[DFT-r2SCAN] intermetallic ThBeSn (P63/mmc): ΔH_f = -0.5 eV atom⁻¹
[DFT-r2SCAN] intermetallic Ti5Co6Ga (Immm): ΔH_f = -0.4 eV atom⁻¹
[r2SCAN+rVV10] Tl6OSe2 (C2/m): ΔH_f = -0.5 eV atom⁻¹
[SCAN] scandium orthoaluminate perovskite: ΔH_f = -3.6 eV atom⁻¹
[DFT-r2SCAN] Tl3TaO4 (Imm2): ΔH_f = -1.8 eV atom⁻¹
[MS2] defect chalcopyrite cadmium gallium sulfide (I-4): ΔH_f = -0.7 eV atom⁻¹
[RPA@r2SCAN] CuGaS2 (R-3m): ΔH_f = -0.6 eV atom⁻¹
[DFT-HSE06] niobium rhodium germanide NbRhGe (F-43m) (remark: doubtful: it includes the strain energy of another functional's geometry): ΔH_f = -0.8 eV atom⁻¹
[r2SCAN+rVV10] sodium lanthanum selenide NaLaSe4 (P4/nbm): ΔH_f = -1.3 eV atom⁻¹
[DFT-r2SCAN] Hf2Ga3 (P-1): ΔH_f = -0.3 eV atom⁻¹
[r2SCAN+rVV10] C4H12N6O4S2 (C2/c): ΔH_f = -0.4 eV atom⁻¹
[HSE06+D3] ilmenite-type cobalt metatitanate (remark: D3 may have made this false): ΔH_f = -2.5 eV atom⁻¹; vs expt.: formation enthalpy = -1208 kJ/mol, or -2.503 eV/atom (298 K, Kubaschewski's thermochemical tables)
[DFT-HSE06] Hf3Si4C7 (R3m): ΔH_f = -0.1 eV atom⁻¹
[DFT-PBEsol] ScNbCN (P-6m2), 2 + 2 superlattice: ΔH_f = -1.2 eV atom⁻¹
[r2SCAN+D4] copper aluminum gallium sulfide Cu2AlGaS4 (I-4) (remark: doubtful: it includes the strain energy of another functional's geometry): ΔH_f = -0.9 eV atom⁻¹
[SCAN+rVV10] Ba4Zr3O10 (I4/mmm) (remark: doubtful: it includes the strain energy of another functional's geometry): ΔH_f = -3.6 eV atom⁻¹
[r2SCAN+rVV10] rubidium sodium vanadium sulfide Rb2NaVS4 (Fddd): ΔH_f = -1.3 eV atom⁻¹
[PET-OMat-S (machine-learned potential)] ScB3N4 (Cm): ΔH_f = -1.0 eV atom⁻¹
[DFT-r2SCAN] calcium silver aluminum sulfide CaAg2AlS4 (I-42m): ΔH_f = -1.0 eV atom⁻¹
[DFT-r2SCAN] intermetallic Y3Cu2Ga3 (Cmcm): ΔH_f = -0.6 eV atom⁻¹
[DFT-r2SCAN] terbium copper arsenide TbCuAs2 (P4/nmm): ΔH_f = -1.0 eV atom⁻¹
[PET-OMat-S (machine-learned potential)] La2Rh3Ge (R-3m): ΔH_f = -0.8 eV atom⁻¹
[vdW-DF-cx] Er2Ba3P4S16 (Pbcn): ΔH_f = -1.2 eV atom⁻¹
[r2SCAN+D4] lutetium oxide bromide (LuOBr), two-dimensional (2D) nanosheet: ΔH_f = -3.3 eV atom⁻¹